First-principles data

At the r²SCAN level, Ti2WGe6 (C222, No. 21) shows a K0 of 146 GPa.
At the PET-OMAD-S (machine-learned potential) level, CdHg4S5 (I-4, No. 82) shows a K0 of 59 GPa.
At the r²SCAN level, In2Ge2O7 (Fd-3m) shows a K0 of 227 GPa.
According to PET-OMat-S (machine-learned potential), YScN2 (P4/mmm, No. 123) (SL with (m, n) = (1, 1)) has a K0 of 170 GPa.
According to r²SCAN, Nd3B2N4 (Immm, No. 71) has a K0 of 158 GPa.
According to r²SCAN, KC3O3 (Fddd) has a K0 of 21 GPa.
At the r²SCAN level, CoPt2In3 (P-3m1, No. 164) (remark: doubtful: the cell is unstable against strain in DFT) shows a K0 of 128 GPa.
At the r²SCAN+U level, LiMn4FeW2O12 (P1, No. 1) shows a K0 of 142 GPa.
According to MACE-MPA-0 (machine-learned potential), TiIrCoAl (F-43m, No. 216) has a K0 of 213 GPa.
At the r²SCAN+U level, Mn2FeRe2F15 (Cc, No. 9) shows a K0 of 23 GPa.
At the GGA-PBEsol level, Cd4HgSeTe4 (I-4, No. 82) shows a K0 of 43 GPa.
According to r²SCAN, SrAg2SiF8 (P2/m, No. 10) has a K0 of 49 GPa.
At the WC level, bcc K shows a K0 of 3 GPa. Measurements on K (Im-3m) find a bulk modulus of 3.33 GPa (cubic, 298 K).
At the r²SCAN+rVV10 level, GeS (I4/m, No. 87) shows a K0 of 22 GPa. As measured, GeS (alpha-SnS type, Pnma) has a bulk modulus of 40.7 GPa.
According to PET-OMat-S (machine-learned potential), LaY4 (Cmmm, No. 65) has a K0 of 31 GPa.
At the r²SCAN level, Ti5CuZn4 (Pmma, No. 51) shows a K0 of 116 GPa.
At the r²SCAN level, Sr3Bi2O (Pbam, No. 55) shows a K0 of 35 GPa.
At the r²SCAN level, Sr4CaO5 (R-3m, No. 166) shows a K0 of 97 GPa.
According to r²SCAN, Sc3MgPt4 (P4/mmm, No. 123) has a K0 of 144 GPa.
According to r²SCAN, Li6Ba2Mg (C2/m) has a K0 of 13 GPa.
According to LDA, wurtzite MgS (P63mc) has a K0 of 59 GPa. Measurements on MgS (Fm-3m) find a bulk modulus of 78.9 GPa (powder, high-pressure equation of state).
According to r²SCAN+rVV10, Sc3AsTe3 (P21/m) has a K0 of 52 GPa.
At the BLYP level, MgCr2O4 (Cmcm) shows a K0 of 172 GPa. In the lab, it shows a bulk modulus of 185.4 GPa (with its pressure derivative fixed at 4, by x-ray diffraction under pressure).
At the r²SCAN level, Zr4AlN2 (Cmcm, No. 63) shows a K0 of 168 GPa.
According to GGA-PBEsol, Mg4Au3Sb (I4/mmm, No. 139) has a K0 of 77 GPa.
At the r²SCAN level, Pd2SeS (P-4m2, No. 115) shows a K0 of 99 GPa.
According to r²SCAN, GaAl14Si (Amm2) has a K0 of 89 GPa.
At the r²SCAN+rVV10 level, InAlF4 (P4/mbm, No. 127) shows a K0 of 60 GPa.
At the GGA-PBEsol level, CaTaNO2 (I4/mcm, No. 140) shows a K0 of 196 GPa.
According to MACE-MPA-0 (machine-learned potential), Ti2TaVGe2 (Immm, No. 71) has a K0 of 149 GPa.
According to r²SCAN+rVV10, Ag2Te2Se (P-1, No. 2) has a K0 of 34 GPa.
At the r²SCAN level, U3O8(OH)2 (P-1, No. 2) shows a K0 of 59 GPa.